Calculations on Ba2S3 (C2/m) with r2SCAN+rVV10 yield a volume of 29.6 Å³/atom. With r2SCAN shifted to the HSE06 gap, we obtain for NaDySiO4 (Pnma) a long-wavelength limit of the optical refractive index n∞ of 1.67, an ε_inf of 2.79, a n(589 nm) of 1.69, a birefringence in the long-wavelength limit of 0.031, a Δn(589 nm) of 0.033 and an Abbe value of 61. With r2SCAN, we obtain for the (110) TaNbMoMn surface (P4mm) (6.6 Å thick film) (remark: doubtful: the cells may be in different spin or electronic states, so their differences needn't come from the stated change) a mean nearest-neighbour distance of 2.703 Å, a slab thickness between the outermost nuclei of 4.615 Å and a shortest interatomic distance of 2.690 Å. Calculations on KAg2SbS3 (P-1) with HSEsol yield a formation enthalpy of -0.53 eV/atom. With r2SCAN, we obtain for La4P3O4 (Amm2) an average QTAIM atomic volume of La of 20.5 Å3, an average QTAIM atomic volume of P of 29.7 Å3 and an average QTAIM atomic volume of O of 13.9 Å3. With HSE06 with spin–orbit coupling, we obtain for the Ge/GaAs0.6875P0.3125 interface, (110) orientation, at the in-plane lattice constant of ZnSe a ΔEv (Ge relative to GaAs0.6875P0.3125) of 0.679 eV, a calculated bandgap of Ge of 0.713 eV and a calculated bandgap of GaAs0.6875P0.3125 of 1.518 eV. With r2SCAN, we obtain for Fe3PbSb2 (P-6m2) a wavenumber of the lowest-lying optical phonon at the Brillouin zone centre (negative if imaginary) of 68.49 cm⁻¹. With r2SCAN with spin–orbit coupling, we obtain for Cd2As3I (C2/c) a spin-splitting energy ΔE (VB) of 0.00 meV, a coefficient α of the SOC-induced valence-band spin splitting of 0.00 eV Å, a conduction-band spin splitting Δc of 0.00 meV and a linear spin-splitting coefficient of the conduction band of 0.00 eV Å. Calculations on SrNb4O6 (P4/mmm) (at 600 K) with r2SCAN (remark: metallic, and in good metals electrons carry most of the heat; by r2SCAN, their part is 19 W/(m K) at 300 K; the lattice part leaves out scattering by electrons, so may be too high) yield a lattice thermal conductivity of 2.8 W m-1 K-1, an isotopically pure lattice thermal conductivity of 2.9 W m-1 K-1, a lattice thermal conductivity including grain-boundary scattering (100 nm grains) of 2.7 W m-1 K-1, a thermal diffusivity of the lattice of 0.94 mm²/s, a volumetric heat capacity at constant volume of 3.04 MJ/(m³ K) and a specific-heat-weighted anharmonic phonon linewidth in percent of frequency of 6.2. With r2SCAN+U, we obtain for Sr3V2O6 (P-1) an energy above the ground-state hull of 0.0 meV per atom and a ρ of 5.25 g cm⁻³. Calculations on K3VF6 (C2/m) with r2SCAN+U yield a shortest V–F distance of 1.95 Å and a shortest K–F distance of 2.53 Å. Calculations on Rh2In3 (P-3m1) (uniaxial ε_[0001] = -2.4%, ε⊥ = 0) with SCAN yield a density of states within about 0.2 eV of the Fermi energy of 0.625 states/eV per atom. With r2SCAN+rVV10, we obtain for ZnPt(NH3)4(C2O4)2·4H2O (Immm) an energy above the ground-state hull of 56 meV per atom, an E_coh of 4.20 eV/atom, a ρ of 2.53 g cm⁻³ and a formation energy with SOC of -0.892 eV/atom. With r2SCAN, we obtain for LiSmO2 (P21/c) (remark: 4f levels left out) an energy above the ground-state hull of 0.0 meV per atom and a ρ of 6.66 g cm⁻³. Experimentally, LiSmO2 (P21/c) has a density of 6.64 g/cm³ (δ, powder, from unit cell). Calculations on LaNi2P2 (I4/mmm) with PBEsol yield a volume of 14.9 Å³/atom. Measurements on it find a volume of 15.47 Å³/atom (diffraction). With r2SCAN, we obtain for AlSiCN (P3m1) a volume of 10.6 Å³/atom.